Simulation summary

formula & symmetry & case & theory & remark & result & experiment \\
\hline
rhombohedral RuSc2Zn3 & #166 & - & DFT (r2SCAN) & - & nearest neighbours (Zn–Zn) 2.54 Å; nearest neighbours (Ru–Zn) 2.62 Å; nearest neighbours (Sc–Ru) 2.97 Å & - \\
AlSb & - & - & DFT (r2SCAN) & - & density 4.19 g/cm³; cohesive energy 3.34 eV/atom & density 4.279 g/cm³ (zincblende), cohesive energy 165 kcal/mol (zincblende) \\
orthorhombic nickel monosilicide (111) on a stannite Cu2CdSnTe4(001) substrate & - & - & r2SCAN+rVV10 with HSE06 band edges & this method failed a lab check: a barrier's change between two metals on one substrate & electron barrier 0.25 eV; hole barrier 0.27 eV & - \\
NixMn1−xWO4 (x = 0.5) & #13 & randomly substituted solid solution & r2SCAN+U & - & mean nearest neighbour distances (Ni–O) 2.08 Å; mean nearest neighbour distances (Mn–O) 2.15 Å & - \\
hexagonal CsErO2 & #194 & - & PBEsol, with HSE06's band energies & - & acoustic phonons' share of the electrons' resistance, to the nearest 5% 5 %; momentum relaxation time of electrons 14 fs; electron mobility from full matrix elements, along the best axis 63 cm²/(V s); size of the Seebeck coefficient with 10¹⁸ electrons per cm³, by that model 450 μV/K; electrons' density-of-states mass on HSE06's bands 1.13 mₑ; electron mobility in the basal plane, where the crystal is tetragonal, trigonal or hexagonal 63 cm²/(V s) & - \\
triclinic C16H24Cl2N2O4 & #2 & - & r2SCAN+rVV10 & - & bulk modulus 18 GPa & - \\
monoclinic OSc3Y & #14 & - & DFT (r2SCAN) & - & energy of formation -1.21 eV/atom & - \\
tetragonal KNaO5PrTa & #129 & - & hybrid DFT (HSE06) & 4f levels left out & calculated band gap 4.91 eV & - \\
KBe2BO3F2 & R32 & - & MN12-SX & - & calculated smallest direct gap 7.680 eV & optical gap 8.43 eV (UV absorption edge) \\
hexagonal Li2MgSb2Te3Ti3 & #186 & - & DFT (r2SCAN) & - & bulk modulus 54 GPa & - \\
monoclinic P4Se4 & #14 & (1 1 0) facet & r2SCAN+rVV10 & - & surface energy 0.19 J/m2 & - \\
tetragonal Mo4Nb5 & #139 & - & DFT (r2SCAN) & - & field gradient Vzz (Mo) -1.25 ×10²¹ V/m²; field gradient's asymmetry (Mo) 0.91; quadrupole coupling size (Mo) 0.667 MHz; highest NQR line (Mo) 0.179 MHz & - \\
rhombohedral H2Mg3O2 & #166 & - & r2SCAN+rVV10 & - & volume 9.7 Å³/atom & - \\
Y(CN2)F & P21/m & S on N's site, site 2e at 0.56 0.25 0.78 & r2SCAN with HSE06 band edges & - & zero phonon line (hole capture at charge 0) 2.79 eV; relaxation energy (hole capture at charge 0) 1.44 eV; mean phonon energy (hole capture at charge 0) 85 meV; lower bound on the Huang Rhys factor (hole capture at charge 0) 17.0; classical barrier to nonradiative capture (hole capture at charge 0) 0.32 eV; emission peak if radiative (hole capture at charge 0) 1.35 eV & - \\
RuSe & P4/nmm & - & r2SCAN+rVV10 & - & field gradient Vzz (Ru) 3.65 ×10²¹ V/m²; field gradient's asymmetry (Ru) 0.00; quadrupole coupling size (Ru) 40.6 MHz; highest NQR line (Ru) 12.2 MHz; field gradient Vzz (Se) -10.1 ×10²¹ V/m²; field gradient's asymmetry (Se) 0.00 & - \\
orthorhombic CaCuMg2 & #63 & - & DFT (r2SCAN) & - & unscreened plasma energy of free electrons 4.96 eV; least unscreened plasma energy over polarisations 4.07 eV; lowest plasmon 10.57 eV; plasmonic quality −ε1/ε2 at 633 nm 0.70; sunlight absorbed by an opaque piece 24 %; daylight through a 10 nm film 28 % & - \\